Computed values

crystal; space group; system; theory; remark; result; observed
half-Heusler MnNiAs; -; -; DFT-r2SCAN; -; "optical dielectric constant (real part, 633 nm) 7.6; imaginary relative permittivity (2nk) at 633 nm 11"; -
Ti8CN2; C2/m; -; DFT-r2SCAN; -; "distance between the nearest titanium and nitrogen atoms 2.01 Å; distance between the nearest titanium and carbon atoms 2.06 Å"; -
CdIn2GeN4; I-42m, No. 121; 600 K; DFT-r2SCAN; -; "cutoff frequency for 50% of the phonon heat transport 61 cm⁻¹; cutoff frequency for 90% of the phonon heat transport 133 cm⁻¹"; -
paracelsian-type SrGa2Si2O8; -; 600 K; DFT-r2SCAN; -; "median mean free path of heat-carrying phonons 17 nm; κ-weighted median phonon speed 2.7 km s⁻¹; median lifetime of heat-carrying phonons 5.9 ps"; -
Sr2ZnO3; Immm, No. 71; -; DFT-PBEsol; -; volume 14 Å^3/atom; -
Y8CoGa2; C2/m, No. 12; -; DFT-r2SCAN; metallic, and in good metals electrons carry most of the heat; "ratio of bulk modulus to shear modulus 2.18; longitudinal speed of sound 3.99 km s⁻¹; S-wave velocity VS 2.13 km s⁻¹; mean acoustic wave velocity 2.38 km s⁻¹; Debye temperature θD 237 K; glass limit of κ_lat 0.51 W/m·K"; -
ScCo7Ga16; P1, No. 1; -; DFT-r2SCAN; -; volume 15 Å^3/atom; -
Ni2AuAl2; P4/mbm; -; DFT-r2SCAN; -; mean ε2 over 800–2500 nm (interband only, no Drude term) 20; -
RbLiCdSe2; I-4m2, No. 119; at the lattice parameters of RbLiCdS2; DFT-PBEsol; -; lowest q = 0 optical phonon frequency ν_opt (minus sign if imaginary) 72.93 cm⁻¹; -
La2LuAg; I4/mmm, No. 139; -; MACE-MPA-0 (machine-learned potential); -; volume 30 Å^3/atom; -
C24H22Cl2N4O6; P-1, No. 2; -; r2SCAN+rVV10; -; "elastic constant C45 -5.7 GPa; elastic constant C46 -2.5 GPa; elastic constant C56 3.4 GPa"; -
film of Y2C on InP(001); -; -; r2SCAN with HSE06 band edges; this method failed its lab check; "ΦBn -0.22 eV; ΦBp 1.56 eV"; -
CrRh8; I4/mmm, No. 139; -; DFT-r2SCAN; -; computed bandgap 0.0 eV; -
HfZrO4; Pc; Mg on Hf's site next to Si on Hf's site, an ordered alloy; PBE0; "some electrons of Mg_Hf–Si_Hf(-4) may be the host's own; Mg_Hf–Si_Hf(-4) may not be converged"; trap level Et − Ev (4-/2-) 5.67 eV; -
BiCu6O8Br; Fm-3m; -; r2SCAN+U; -; magnitude of the Cu spin magnetic moment with spin-orbit coupling 0.65 μ_B; -
Ca5Ag3; P63/mcm, No. 193; -; DFT-r2SCAN; -; volume 30 Å^3/atom; Ca5Ag3 (I4/mcm): volume = 30.32 Å³/atom (diffraction)
Hf0.47Zr0.28Ta0.13Al0.12O2.005 glass; -; -; r2SCAN+rVV10; a learned potential made the glass; "amorphous limit of thermal conductivity (Cahill–Pohl) at room temperature 0.94 W/m·K; Cahill–Pohl κ_min(T → ∞) 1.1 W/m·K; P-wave velocity VP 4.98 km s⁻¹; transverse sound velocity 2.57 km s⁻¹"; -
ordered GeTe0.5Se0.5; Pmc21, No. 26; (010) facet, GeTe termination above GeSe, from the bulk band edges; r2SCAN+rVV10; -; valence band maximum below the vacuum level 4.7 eV; -
Au7Al5; C2/m, No. 12; -; DFT-r2SCAN; -; "absorption cross section per particle volume (C_abs/V) for a small sphere immersed in water, 400 to 700 nm 12 μm²/μm³; absorption cross section per particle volume (C_abs/V) for a small sphere immersed in water, 700 to 1350 nm 3.3 μm²/μm³"; -
Rb4SSe; P4/mmm; -; DFT-PBEsol; -; bulk modulus 17 GPa; -
KTaxSb1−xO3 (x = 0.5)–PbHfxTi1−xO3 (x = 0.5) heterointerface, strained to La0.5Y0.5ScO3 (001); -; -; a dielectric-dependent hybrid+SOC; -; "band offset VBM(KTa0.5Sb0.5O3) − VBM(PbHf0.5Ti0.5O3) -1.40 eV; computed Eg(KTa0.5Sb0.5O3) 4.91 eV; computed Eg(PbHf0.5Ti0.5O3) 3.26 eV"; -
SrZn2As2; P-3m1, No. 164; temperature: 300; Boltzmann equation in the hybrid HSE06; -; "average κL at room temperature (HSE06, BTE) 4.51 W/m·K; lowest directional lattice thermal conductivity at room temperature from the Boltzmann transport equation with HSE06 3.32 W/m·K; highest-to-lowest directional ratio of lattice thermal conductivity κl at room temperature obtained by solving the BTE with HSE06 1.54; avg. phonon linewidth/frequency (300 K, BTE, HSE06) 2.01 %"; -
Ti2GaB2; Cmmm, No. 65; -; DFT-r2SCAN; -; "mean atoms-in-molecules (AIM) basin volume for Ti 9.5 Å3; mean atoms-in-molecules (AIM) basin volume for Ga 17.1 Å3; mean atoms-in-molecules (AIM) basin volume for B 9.9 Å3"; -
CoPdSn2; P-3m1; (10-10) surface, 10.2 Å film; DFT-r2SCAN; doubtful: it includes the strain energy of another functional's geometry; surface energy 1.2 J/m²; -